Calculated properties

| crystal | space group | experimental value | functional | result |
|---|---|---|---|---|
| orthorhombic Na2TeO4 | Pbcn | - | DFT (r2SCAN) | hydrostatic pressure coefficient of the energy gap 53.4 meV/GPa; calculated ∂Eg/∂(ln V) -3.74 eV; calculated dE_g^dir/d ln V -3.74 eV; bulk modulus −V(∂P/∂V) 70.0 GPa |
| trigonal Ni2PdF6 | P-31m | - | r2SCAN+U | hydrostatic pressure coefficient of the energy gap -2.7 meV/GPa; calculated ∂Eg/∂(ln V) 0.28 eV; calculated dE_g^dir/d ln V -2.00 eV; log-log slope of magnetic moment versus volume 0.04; bulk modulus −V(∂P/∂V) 102 GPa |
| trigonal PbBi4Te7 | P-3m1 | - | r2SCAN+rVV10 | hydrostatic pressure coefficient of the energy gap -111 meV/GPa; calculated ∂Eg/∂(ln V) 3.26 eV; calculated dE_g^dir/d ln V 3.26 eV; bulk modulus −V(∂P/∂V) 29.3 GPa |
| CaAl2GeO6 | C2/c | - | DFT (r2SCAN) | hydrostatic pressure coefficient of the energy gap 37.0 meV/GPa; calculated ∂Eg/∂(ln V) -4.29 eV; calculated dE_g^dir/d ln V -4.27 eV; bulk modulus −V(∂P/∂V) 116 GPa |
| hexagonal LaZn3P3 | P63/mmc | - | DFT (r2SCAN) | hydrostatic pressure coefficient of the energy gap -32.6 meV/GPa; calculated ∂Eg/∂(ln V) 2.52 eV; calculated dE_g^dir/d ln V -0.36 eV; bulk modulus −V(∂P/∂V) 77.5 GPa |
| monoclinic TlNbOBr4 | C2 | - | r2SCAN+rVV10 | hydrostatic pressure coefficient of the energy gap -123 meV/GPa; calculated ∂Eg/∂(ln V) 2.37 eV; calculated dE_g^dir/d ln V 1.98 eV; bulk modulus −V(∂P/∂V) 19.3 GPa |
| tetragonal Li2PtF6 | P42/mnm | - | DFT (r2SCAN) | hydrostatic pressure coefficient of the energy gap 14.9 meV/GPa; calculated ∂Eg/∂(ln V) -0.85 eV; calculated dE_g^dir/d ln V -1.14 eV; bulk modulus −V(∂P/∂V) 57.0 GPa |
| α-LiAlO2 | R-3m | - | DFT (r2SCAN) | hydrostatic pressure coefficient of the energy gap 70.5 meV/GPa; calculated ∂Eg/∂(ln V) -10.6 eV; calculated dE_g^dir/d ln V -11.0 eV; bulk modulus −V(∂P/∂V) 150 GPa |
| monoclinic V3SbO9 | Cc | - | DFT (r2SCAN) | hydrostatic pressure coefficient of the energy gap -26.7 meV/GPa; calculated ∂Eg/∂(ln V) 0.22 eV; calculated dE_g^dir/d ln V 0.20 eV; bulk modulus −V(∂P/∂V) 8.1 GPa |
| Na2Nb3Cl9 | C2/m | - | DFT (r2SCAN) | hydrostatic pressure coefficient of the energy gap -26.7 meV/GPa; calculated ∂Eg/∂(ln V) 0.58 eV; calculated dE_g^dir/d ln V 0.42 eV; bulk modulus −V(∂P/∂V) 21.8 GPa |
| KSrPO4 | Pnma | bulk modulus 60 GPa (orthorhombic, high-pressure powder XRD) | DFT (r2SCAN) | hydrostatic pressure coefficient of the energy gap 100 meV/GPa; calculated ∂Eg/∂(ln V) -6.98 eV; calculated dE_g^dir/d ln V -6.98 eV; bulk modulus −V(∂P/∂V) 69.6 GPa |
| trigonal NiS2O6F2 | P-3 | - | r2SCAN+U+rVV10 | hydrostatic pressure coefficient of the energy gap 19.8 meV/GPa; calculated ∂Eg/∂(ln V) -0.49 eV; calculated dE_g^dir/d ln V -1.26 eV; log-log slope of magnetic moment versus volume -0.01; bulk modulus −V(∂P/∂V) 24.9 GPa |